Q: What does DFT-r2SCAN give for orthorhombic Hf₃Co₂Ir (Cmmm)?
A: The mean Bader effective charge QB of Hf is 1.51 e, the mean Bader effective charge QB of Co is -1.17 e and the mean Bader effective charge QB of Ir is -2.18 e.

Task: estimate the DFT-PBEsol result for rutile germania.
Answer: Voigt–Reuss–Hill shear modulus 133.4 GPa, aggregate Young's modulus Y (VRH) 335.4 GPa, single-crystal elastic constant C11 296.0 GPa, single-crystal elastic constant C12 172.1 GPa and single-crystal elastic constant C13 166.8 GPa
Measurements on it find a shear modulus of 150.8 GPa (rutile structure, 298 K, isotropic average), a Young's modulus of 378 GPa (tetragonal, isotropic average), a C11 of 337.2 GPa (single crystal, ultrasonics), a C12 of 188.2 GPa (rutile structure, 298 K) and a C13 of 187.4 GPa (rutile structure, 298 K).

Q: What does HSE12s give for wolframite-type scandium niobate (110) (film 11.0 angstroms in thickness)?
A: The calculated band gap is 4.63 eV.
As measured, bulk ScNbO4 (monoclinic wolframite-type, P2/c) has a band gap of 4.8 eV (powder, UV-vis diffuse reflectance).

Task: estimate the DFT-r2SCAN result for monoclinic Mg₂Pd₈Bi (C2/m).
Answer: optical reflectivity R at 450 nm 55 %, optical reflectivity R at 550 nm 59 %, optical reflectivity R at 633 nm 62 % and optical reflectivity R at 650 nm 62 %

Task: estimate the r²SCAN+D4 result for the (102) surface of SbAsS3 (Pnma).
Answer: E_surf 0.23 J m⁻²

Task: estimate the r²SCAN+SOC result for holes in SnP2Se3S3 (R3) (remark: The undoped crystal's own electrons and holes change the coefficient by 10 μV/K or more up to 10¹⁸ per cm³ at 900 K, and the second set's often at heavier doping and lower temperature too. Those values hang on the gap, and on giving electrons and holes the same relaxation time. r2SCAN usually makes a gap too narrow. HSE06 gives these bands a gap of 1.51 eV).
Answer: Seebeck coefficient α for a doping density of 1e+18/cm³ at 300 K 624 μV K⁻¹, Seebeck coefficient α for a doping density of 1e+19/cm³ at 300 K 426 μV K⁻¹, Seebeck coefficient α for a doping density of 1e+20/cm³ at 300 K 230 μV K⁻¹ and Seebeck coefficient α for a doping density of 1e+21/cm³ at 300 K 63 μV K⁻¹

Task: estimate the DFT-r2SCAN result for the (010) surface of MgAu3Zn4 (C2/m) (5.5 Å film).
Answer: work function φ 4.29 eV

Task: estimate the r²SCAN+rVV10 result for a-Se₀.₄Ge₀.₂₉Te₀.₁₇Ga₀.₁₄ (remark: a learned potential made the glass; this method failed its lab check; its conductivities tend to be low).
Answer: Allen-Feldman thermal conductivity at 300 K 0.182 W/mK and thermal diffusivity (300 K) 0.131 mm²/s

Task: estimate the DFT-r2SCAN result for a random alloy of La2SnZrO7 (Fd-3m).
Answer: ΔE_mix 1.9 meV per atom, regular solution parameter Ω 0.043 eV per shared site, mass per unit volume 6.37 g cm⁻³ and departure of the cell volume from Vegard's law (positive if larger) 0.1 %

Q: What does r²SCAN+rVV10 give for orthorhombic SeBr₃Cl (Pmn2₁)?
A: The energy above the convex hull is 49 meV per atom, the cohesive energy Ec is 1.89 eV atom⁻¹ and the mass per unit volume is 3.72 g cm⁻³.

Task: estimate the DFT-HSE06 result for an oxygen–silicon divacancy (VO–VSi) in zircon-type ZrSiO₄ (remark: the host may rearrange around v_O–v_Si(+1); v_O–v_Si can rearrange into a lower defect).
Answer: (+1/-2) defect level above the top of the valence band 2.44 eV and (+1/-2) defect level below the bottom of the conduction band 4.01 eV

Task: estimate the DFT-r2SCAN result for hexagonal LaCu₂Si (P6₃/mmc).
Answer: Fermi-level density of states 0.38 per eV per atom

Q: What does Boltzmann equation in r²SCAN give for SrY2O4 (Pnma)?
A: The relative coherence contribution to the lattice thermal conductivity at 300 K (BTE, r2SCAN) is 10.72 %, the κph anisotropy ratio (max/min, 300 K, r2SCAN-BTE) is 2.43, the minimum principal component of κph(300 K) from the BTE at the r²SCAN level is 2.92 W/mK, the mean phonon Γ/ω at 300 K (r2SCAN BTE) is 2.41 %, the directionally averaged lattice thermal conductivity κL at 300 K from the r2SCAN phonon BTE is 4.38 W/mK and the r2SCAN orientationally averaged lattice thermal conductivity κ_lat for 20 nm grains at 300 K is 2.43 W/mK.
When SrY2O4 (Pnma) is measured, the thermal conductivity is 7.6 W/(m K) (polycrystal, 300 K, 98.8% dense, laser flash).

Q: What does DFT-r2SCAN give for monoclinic Li₂InBiTe₄ (P2/m)?
A: The average nearest-neighbor distance at the 6-coordinate In site is 3.023 Å.

Q: What does HSE06+D3(BJ) give for triclinic Bi₃AsO₄F₄ (P1)?
A: The frequency of the lowest Γ-point optical mode (negative values denote imaginary frequencies) is 56.29 cm⁻¹.

Q: What does DFT (LDA) give for dolomite CaMg(CO3)2 (R-3)?
A: The a is 4.761 Å and the unit cell dimension c is 15.506 Å.
When it is measured, a = 4.84, c = 15.96 Å (dolomite).